Simulation summary

formula; symmetry; system; measured; method; remark; result
K6Co2O7; P2_1/c, #14; (11-2)-oriented surface; -; r²SCAN+U; may be polar; γ_surf 0.5 J/m2
LaRu2Si2N; I4/mmm, #139; -; -; r²SCAN; -; atomic volume 16 Å3/atom
Bi4I; C2/m, #12; -; -; r²SCAN+rVV10; -; "free-carrier plasma frequency 2.08 eV; rms electron group velocity at EF 4.63 ×10⁵ m/s; figure of merit ρ0λ 57.0 ×10⁻¹⁶ Ω m²; ωp,min 1.36 eV; largest principal plasma frequency 2.42 eV; resistivity × MFP along the best axis 42.2 ×10⁻¹⁶ Ω m²"
ordered Mg0.5Zn0.5Ag; P4/mmm, #123; -; -; r²SCAN; -; "lightness in the CIE L*a*b* color space 89; a* -4; CIE 1976 b* coordinate 4; C* (CIELAB color) 6"
B20 FeGe; P213; double counting: fixed, bands: r2scan, kelvin: 600; FeGe (P213): band gap 0 eV (a metal, no gap); r²SCAN+DMFT at 600 K with a fixed double counting, paramagnetic; -; "energy gap from paramagnetic DMFT 0.0 eV; maximum single-axis long-lived local moment of the paramagnetic phase from DMFT 0.70 μB; largest equal-time local moment along one axis in DMFT 1.85 μB"
trigonal Te; P3121; -; volume 34.00 Å³/atom (diffraction); r²SCAN+rVV10; -; atomic volume 34 Å3/atom
FrCeZnSe3; Cmcm, #63; -; -; r²SCAN+rVV10; -; band center ε_4p − E_VBM of occupied Se states -2.90 eV
CuBe2GaS4; I-4, #82; carriers: electrons; -; full matrix elements in PBEsol, on HSE06's bands; -; electron mobility calculated with full electron–phonon matrix elements 130 cm²/Vs
Rb3K2OsO6; C2/m, #12; -; -; r²SCAN; -; "E_hull 0.0 meV atom⁻¹; cohesive energy 3.93 eV/atom; D_calc 4.84 g/cm³; DFT+SOC formation energy -1.511 eV/atom"
β-zinc pyrovanadate; -; -; -; r²SCAN; -; formation energy from the elements -2.2 eV/atom
Zr2Cr4Fe3C3; C2/c, #15; -; -; r²SCAN; -; "N_4d(EF) of Zr in states/(eV·Zr atom) 0.30; N_3d(EF) of Cr in states/(eV·Cr atom) 0.85; N_3d(EF) of Fe in states/(eV·Fe atom) 0.48; N_2p(EF) of C in states/(eV·C atom) 0.075"
Mo3Au5; Cmmm, #65; -; -; PET-OMat-S (machine-learned potential); -; softest optical mode frequency at q = 0 (negative if unstable) 51.37 1/cm
Cm2O2(CO3); Cmcm, #63; -; -; r²SCAN; -; energy separation to the next valence band of the same spin 0.00 eV
Hf6MnSb2; P-62m, #189; -; -; r²SCAN + SOC; -; "magnetocrystalline anisotropy constant 2.49 MJ/m³; E_MCA 2.9 meV per magnetic atom"
ScPSe4; P-1, #2; -; -; r²SCAN+rVV10; -; "elastic constant C45 1.0 GPa; elastic constant C46 -1.4 GPa; elastic constant C56 2.3 GPa"
Mo2SSeTe2; P3m1; -; -; r²SCAN+SOC; doubtful: it includes the strain energy of another functional's geometry; formation energy from the elements -0.5 eV/atom
Y2FeIr4Ge3; P-4m2; -; -; r²SCAN; metallic, and in good metals electrons carry most of the heat; "ratio of bulk to shear moduli (K/G) 3.19; longitudinal speed of sound 4.63 km/s; transverse wave speed cT 2.17 km/s; Debye-averaged speed of sound 2.45 km/s; Debye temperature 281 K; minimum lattice contribution to the thermal conductivity 0.74 W/(m·K)"
SrLa4Al4TiO15; Pmma, #51; -; -; r²SCAN; -; atomic volume 11 Å3/atom
TiNbFe4; P-3m1, #164; (10-10)-oriented surface, 12.1 Å thin film; -; PBEsol; doubtful; "mean NN distance 2.424 Å; vertical distance between the film's topmost and bottommost nuclei 10.84 Å; shortest interatomic contact 2.245 Å"
monoclinic ZrO2 (110) deposited on cubic TiN (100); -; -; -; r²SCAN+rVV10; "an idealized interface; this method failed its lab check"; "inverse interfacial capacitance density in the optical limit -0.4 m²/F; interface contribution to EOT (frozen ions) -0.1 Å"
LiCaCuSn2Te4; R3m, #160; -; -; HSE06; -; formation energy from the elements -0.7 eV/atom
Y2(CO3)3; I213; -; -; r²SCAN; -; formation energy from the elements -2.4 eV/atom
tetragonal trinickel phosphide; -; -; linear thermal expansion coefficient 12.65 10⁻⁶/K (300 to 1073 K); r²SCAN; -; "average linear thermal expansion coefficient at 100 K 6.5 ppm/°C; average linear thermal expansion coefficient at 200 K 10.5 ppm/°C; average linear thermal expansion coefficient at room temperature 11.8 ppm/°C; average linear thermal expansion coefficient at 400 K 12.4 ppm/°C; average linear thermal expansion coefficient at 500 K 12.7 ppm/°C; average linear thermal expansion coefficient at 700 K 13.0 ppm/°C"
CaScMg2; P4/mmm, #123; -; -; r²SCAN; -; "reflection dip wavelength λ_dip 650 nm; reflectivity at the bottom of the spectral dip 50 %"